r²SCAN gives La3Pd2PtIn3 (#189) a La 5d PDOS per atom integrated over occupied states of 2.1, a DOS-weighted average of E − EF over occupied La 5d states of -2.25 eV, a La 4f PDOS per atom integrated over occupied states of 0.2, a DOS-weighted average of E − EF over occupied La 4f states of -1.72 eV, a Pd 4d PDOS per atom integrated over occupied states of 9.2 and a DOS-weighted average of E − EF over occupied Pd 4d states of -3.27 eV.

r2SCAN+rVV10 gives BaGdCl5 (#15) (remark: the magnetic order is undecided) a largest local moment of 6.96 μB, a saturation magnetisation μ_0M_s of 0.46 T and an energy by which FM order is favored over the best competing order of 0.0 meV per magnetic atom.

PBEsol predicts that GdNi2P2 (#139) has a lattice constant a of 3.849 angstrom, a c of 9.321 angstrom, a calculated density of 8.095 g/cc and a mean nearest-neighbour distance of 2.395 angstrom.

r²SCAN gives La4Ge2C (#64) an average volume of lanthanum atoms by Bader partitioning of 25.2 Å^3, an average volume of germanium atoms by Bader partitioning of 41.9 Å^3 and an average volume of carbon atoms by Bader partitioning of 18.0 Å^3.

r2SCAN + spin-orbit coupling predicts that C12H20N2O2 (#2) has a valence-band spin splitting of 0.00 meV, a linear spin-splitting coefficient for holes of 0.00 eV Å, a conduction-band spin splitting Δc of 0.00 meV and a spin-splitting coefficient αCB of 0.00 eV Å.

r2SCAN+rVV10 and r2SCAN predicts that BaAgAuGeS4 (#5) (remark: signs depend on the cell's orientation) has a piezoelectric coefficient d14 of 14.2 pC/N, a piezoelectric coefficient d16 of 15.9 pC/N, a piezoelectric coefficient d21 of 1.1 pC/N, a piezoelectric coefficient d22 of -3.8 pC/N, a piezoelectric coefficient d23 of 3.1 pC/N and a piezoelectric coefficient d25 of 6.1 pC/N.

r2SCAN+U shifted to the HSE06 gap predicts that MnNbF6 (#2) has a 589 nm refractive index along an indicatrix axis inclined at 28° to b of 1.54, a real part of the refractive index at 589 nm with the electric field 57° off the a axis of 1.56 and a n (λ = 589 nm, E at 42° to c) of 1.56.

HSE06 + spin-orbit coupling predicts that mobile electrons in YSc3S6 (#11) has a S (300 K, doping 1e+18 cm⁻³) of -470 uV/K, a S (300 K, doping 1e+19 cm⁻³) of -275 uV/K, a S (300 K, doping 1e+20 cm⁻³) of -106 uV/K and a S (300 K, doping 1e+21 cm⁻³) of -15 uV/K.

r2SCAN+rVV10 predicts that the Co2Si(001) (Pnma)/Cs2HgO2(110) (I4/mmm) interface (remark: this method failed a lab check: work of separation) has a separation work of 1.65 J/m².

r²SCAN predicts that a (10-10)-oriented surface of BeSc2CO2 (#186) has a γ_surf of 1.41 J/m².

r²SCAN predicts that Ta2V3Ga (#166) has an imaginary part of the interband dielectric function at 0.5 eV of 132, an imaginary part of the interband dielectric function at 0.75 eV of 66, an imaginary part of the interband dielectric function at 1 eV of 40, an imaginary part of the interband dielectric function at 1.25 eV of 31, an imaginary part of the interband dielectric function at 1.5 eV of 29 and an imaginary part of the interband dielectric function at 2 eV of 28.

PBEsol gives a (10-10)-oriented surface of La6AlSb2 (#189) (7.3-Å-thick slab) a γ_surf of 0.97 J/m².

r2SCAN+rVV10 predicts that C10H18N2S2 (#15) has a hole effective mass along c of 11 mₑ and a hole eff. mass (b direction) of 47 mₑ.

r2SCAN+rVV10 predicts that IrSbSe4 (#12) (for T = 300 K) has a lattice component of thermal conductivity (κl) of 17 W/(m·K), a lattice thermal conductivity without isotope scattering of 17 W/(m·K), a lattice thermal conductivity including grain-boundary scattering (100 nm grains) of 9.2 W/(m·K), a lattice contribution to the thermal diffusivity of 10 mm²/s, a volumetric heat capacity at constant volume of 1.64 MJ/(m³ K) and a heat-capacity-weighted anharmonic phonon linewidth as a percentage of frequency of 0.48.

HSE06+D3 predicts that InSb3Se6 (R3m) has a HSE06 maximum zone-center phonon frequency without the non-analytical term correction of 223 cm⁻¹, a relative contribution of the most intense peak to the total infrared intensity at the HSE06 level of 66 %, a maximum IR mode intensity calculated with HSE06 of 4860 km/mol per formula unit, a volume-normalized sum of all IR mode intensities calculated with HSE06 of 28.99 km/mol per Å³ and a frequency ω of the mode with the highest IR intensity at the HSE06 level of 77 cm⁻¹.

r2SCAN with HSE06 band edges gives a F-on-O substitution in zircon-type scandium orthoarsenate (at the defect's most favorable μ limit) a charge-state +1 formation energy (EF at the VB maximum) of -1.82 eV, a charge-state 0 formation energy (EF at the VB maximum) of 2.07 eV and a charge-state -1 formation energy (EF at the VB maximum) of 5.40 eV.

r²SCAN gives MgZnIn2 (P4/mmm) a hyperbolic bandwidth of 0.00 eV and an avg. Im ε_inter for λ from 800 to 2500 nm of 51.

r²SCAN gives La2Pt2O5 (#84) an elastic tensor component C16 of 15.6 GPa.

PBEsol gives omeiite (OsAs2) (#58) a cell volume per atom of 16.8 Å3/atom. Measurements on it find a volume of 16.82 Å³/atom (diffraction).

HSE06 + spin-orbit coupling predicts that electrons in Ni2Sc2O7 (Fd-3m) has a S (900 K, doping 1e+18 cm⁻³) of -692 uV/K, a S (900 K, doping 1e+19 cm⁻³) of -494 uV/K, a S (900 K, doping 1e+20 cm⁻³) of -299 uV/K and a S (900 K, doping 1e+21 cm⁻³) of -129 uV/K.

r2SCAN+U gives Zn2FeSbO6 (#146) (for T = 300 K) a third-order anharmonic force in classically sampled thermal configurations as a percent of the harmonic force of 15, a four-phonon share of heat-carrying phonon scattering in per cent of 13 and an off-diagonal contribution to lattice thermal conductivity in percent of 7.

r2SCAN+rVV10 with HSE06 band edges predicts that the Gd3NbO7(100) (Cmcm)/Ta3N5(001) (Cmcm) heterojunction (remark: 4f levels left out) has a VBO (Gd3NbO7 relative to Ta3N5) of -1.66 eV and a CBO (Gd3NbO7 relative to Ta3N5) of 0.36 eV.

r2SCAN+rVV10 gives C14H11N3S2 (#2) a C 2p PDOS per atom integrated over occupied states of 2.6, a centroid of the occupied C 2p PDOS (E_VBM = 0) of -5.55 eV, a H 1s PDOS per atom integrated over occupied states of 0.6, a centroid of the occupied H 1s PDOS (E_VBM = 0) of -6.25 eV, a N 2p PDOS per atom integrated over occupied states of 3.3 and a centroid of the occupied N 2p PDOS (E_VBM = 0) of -4.87 eV.

r2SCAN+U gives CrSnAsO6 (#102) a Cr-projected mean phonon frequency of 322 cm⁻¹, a Sn-projected mean phonon frequency of 219 cm⁻¹, an As-projected mean phonon frequency of 306 cm⁻¹ and an O-projected mean phonon frequency of 501 cm⁻¹.

vdW-DF3-opt2 predicts that In3S (Imm2) has a density of electronic states g(E) within roughly 0.2 eV on either side of the Fermi level of 0.251 states/eV per atom and a mean magnitude of the group velocity on the Fermi surface of 8.068 10⁵ m/s.

r2SCAN+SOC predicts that Sn3Cu2In (#187) has a cell volume per atom of 21.7 Å3/atom.

r2SCAN + spin-orbit coupling gives holes in KAlH4P4O14 (P-1) a S (900 K, doping 1e+18 cm⁻³) of 811 uV/K, a S (900 K, doping 1e+19 cm⁻³) of 613 uV/K, a S (900 K, doping 1e+20 cm⁻³) of 414 uV/K and a S (900 K, doping 1e+21 cm⁻³) of 214 uV/K.

r²SCAN predicts that HfTi3Ru4 (#47) has a reflectivity for light of wavelength 450 nm of 59 %, a reflectivity for light of wavelength 550 nm of 58 %, a reflectivity for light of wavelength 633 nm of 58 % and a reflectivity for light of wavelength 650 nm of 58 %.

r²SCAN gives iron diboride (FeB2) (#194) an imaginary part of the interband dielectric function at 0.5 eV of 68, an imaginary part of the interband dielectric function at 0.75 eV of 17, an imaginary part of the interband dielectric function at 1 eV of 22, an imaginary part of the interband dielectric function at 1.25 eV of 24, an imaginary part of the interband dielectric function at 1.5 eV of 19 and an imaginary part of the interband dielectric function at 2 eV of 19.

N12-SX gives MoMn2Si (#225) a computed band gap of 0.00 eV.

r²SCAN predicts that Pd8AuTe2 (#12) has a Te-site Vzz of 6.98 ×10²¹ V/m² and an asymmetry parameter η of the Te EFG tensor of 1.

r2SCAN shifted to the HSE06 gap predicts that KAc(CN2)2 (#97) has a direct optical absorption onset E_onset at 1 μm⁻¹ of 4.71 eV, a computed E_onset − Eg of 0.19 eV, a direct optical absorption onset E_onset at 10 μm⁻¹ of 5.10 eV, a direct optical absorption coefficient α at λ = 589 nm of 0.00 per μm and an ideal PCE at 0.5 μm absorber thickness (direct transitions only) of 0.0 %.